Cu₄MgTi (space group F-43m) by PBEsol+DMFT → electronic heat capacity coefficient γ 8.694 mJ/(mol K²)
MgRu₂Sc₃ (space group P4/mmm) by PBEsol+DMFT → electronic heat capacity coefficient γ 9.858 mJ/(mol K²)
orthorhombic BCr by PBEsol+DMFT → electronic heat capacity coefficient γ 4.084 mJ/(mol K²)
Ti2VSe6 (space group C2/m) by PBEsol+DMFT → electronic heat capacity coefficient γ 24.273 mJ/(mol K²)
CoPtCu (space group I4mm), (110) surface, 11.3 Å film by PBEsol+DMFT → electronic heat capacity coefficient γ 64.62 mJ/(mol K²)
Co₄HfV₃ (space group Im-3m) by PBEsol+DMFT → electronic heat capacity coefficient γ 105.20 mJ/(mol K²)
Heusler Co₂GaTa, ε_biax = -1.2% in the (001) plane by PBEsol+DMFT → electronic heat capacity coefficient γ 22.268 mJ/(mol K²)
B₃Ru₂ (space group P6₃/mmc) by PBEsol+DMFT → electronic heat capacity coefficient γ 2.530 mJ/(mol K²)
Mo₂O₇Y₂ (space group Fd-3m), under 5 GPa pressure by PBEsol+DMFT → electronic heat capacity coefficient γ 109.63 mJ/(mol K²)
Mn₃Si (space group Pm-3n) by PBEsol+DMFT → electronic heat capacity coefficient γ 33.356 mJ/(mol K²); vs observed: Mn3Si (Fm-3m): Sommerfeld coefficient 68.8 mJ/(mol K²) (roughly, at low temperatures, from the heat capacity, on a polycrystal)
Co₃Ni (space group P-6m2) by PBEsol+DMFT → electronic heat capacity coefficient γ 54.12 mJ/(mol K²)
Y3CoAl3Sn2 (space group P-62m) by PBEsol+DMFT → electronic heat capacity coefficient γ 7.731 mJ/(mol K²)
BaCo2Ga5 (space group Immm) by PBEsol+DMFT → electronic heat capacity coefficient γ 12.104 mJ/(mol K²)
Ni (space group R-3m) by PBEsol+DMFT → electronic heat capacity coefficient γ 23.18 mJ/(mol K²); vs observed: Ni (Fm-3m): Sommerfeld coefficient 7.04 mJ/(mol K²) (from the low-temperature heat capacity)
C₂CrSc₂(001) surface (space group C2/m), film thickness 5.5 Å by PBEsol+DMFT → electronic heat capacity coefficient γ 8.805 mJ/(mol K²)
Cr₃Si (space group Fm-3m), under uniaxial strain of +0.8% in the [001] direction by PBEsol+DMFT → electronic heat capacity coefficient γ 16.768 mJ/(mol K²)
CrRh₄Ti₅ (space group P4/mmm) by PBEsol+DMFT → electronic heat capacity coefficient γ 25.47 mJ/(mol K²)
AgGePd₂Si₂Y₃ (space group Amm2), under uniaxial strain of +1% in the [100] direction by PBEsol+DMFT → electronic heat capacity coefficient γ 13.176 mJ/(mol K²)
C₈Si₅V₃ (space group P3m1) by PBEsol+DMFT → electronic heat capacity coefficient γ 23.49 mJ/(mol K²)
Hf₄Mo (space group R-3m) by PBEsol+DMFT → electronic heat capacity coefficient γ 9.405 mJ/(mol K²)
Fe2Co3Mn4 (space group C2/m) by PBEsol+DMFT → electronic heat capacity coefficient γ 57.357 mJ/(mol K²)
Cu₂GeS₄ (space group I-42m) by PBEsol+DMFT → electronic heat capacity coefficient γ 13.636 mJ/(mol K²)
L12 CoNi₃ by PBEsol+DMFT → electronic heat capacity coefficient γ 114.04 mJ/(mol K²)
Bi₂CoHf₃Zr₃ (space group P-62m), ε_biax = +0.5% in the (0001) plane by PBEsol+DMFT → electronic heat capacity coefficient γ 16.146 mJ/(mol K²)